- Nd4Ni3O10 [P2_1/c]: r²SCAN+U formation energy -2.67 eV/atom
- D88 pentatitanium trisilicide: revTPSS formation energy -0.87 eV/atom; vs measured: formation enthalpy = -580 kJ/mol, or -0.75 eV/atom (298 K)
- Fe3Ni [P4/mmm]: DFT-r2SCAN formation energy -0.04 eV/atom
- CaY [R-3m]: optB86b-vdW formation energy 0.05 eV/atom
- K3Ra2AmO6 [C2/m]: DFT-r2SCAN formation energy -2.28 eV/atom
- Ra3Se2O9 [P6_3/mmc]: DFT-r2SCAN formation energy -1.83 eV/atom
- Ba2Sr2Bi2I [R-3m]: r²SCAN+rVV10 formation energy -1.26 eV/atom
- TmPO4 (thulium phosphate) [I4_1/amd]: revTPSS formation energy -3.08 eV/atom; vs measured: formation enthalpy = -1965 kJ/mol (powder, 298.15 K, oxide-melt solution calorimetry)
- LiBa3TaO6 [R-3c]: DFT-r2SCAN formation energy -3.00 eV/atom
- La2Mo2C3 [C2/m]: BEEF-vdW (remark: doubtful: it includes the strain energy of another functional's geometry) formation energy -0.24 eV/atom
- Al4SnSiTe2 [I-4]: mBEEF formation energy -0.20 eV/atom
- alpha-copper(I) thiocyanate: DFT-PBEsol formation energy 0.18 eV/atom
- Cs2PuBr2Cl4 [I4/mmm]: r²SCAN+rVV10 formation energy -2.18 eV/atom
- Ca2Pd3Zn [R-3m]: DFT-r2SCAN formation energy -0.73 eV/atom
- Co (cobalt) [Im-3m]: DFT-r2SCAN formation energy -0.01 eV/atom; vs measured: Co (β, fcc, Fm-3m): formation enthalpy = 0.11 kcal/mol, or 0.00477 eV/atom (298 K, relative to α hexagonal Co)
- La2InFeO6 [R-3]: DFT-HSE06 (remark: not the ground state) formation energy -2.62 eV/atom
- tetragonal lanthanum oxychloride [P4/nmm]: LAK formation energy -3.56 eV/atom; vs measured: formation enthalpy = -993.7 kJ/mol, or -3.433 eV/atom (powder, 298 K)
- CsCl-type cesium iodide [Pm-3m]: B3LYP formation energy -1.72 eV/atom; vs measured: formation enthalpy = -337 kJ/mol, or -1.75 eV/atom (298 K)
- Sc5O [C2/c]: DFT-r2SCAN formation energy -0.98 eV/atom
- Mn2Ir5GeB2 [P4/mbm]: DFT-r2SCAN formation energy -0.43 eV/atom
- C6H10N2O2 [P-1]: r²SCAN+rVV10 formation energy -0.36 eV/atom
- Rb3NaPu2O9 [P-3m1]: r²SCAN+U formation energy -2.24 eV/atom
- La6Ge2PSe3 [C2/m]: r²SCAN+rVV10 formation energy -1.84 eV/atom
- Na3Sc2PuS6 [C2/m]: DFT-r2SCAN formation energy -1.98 eV/atom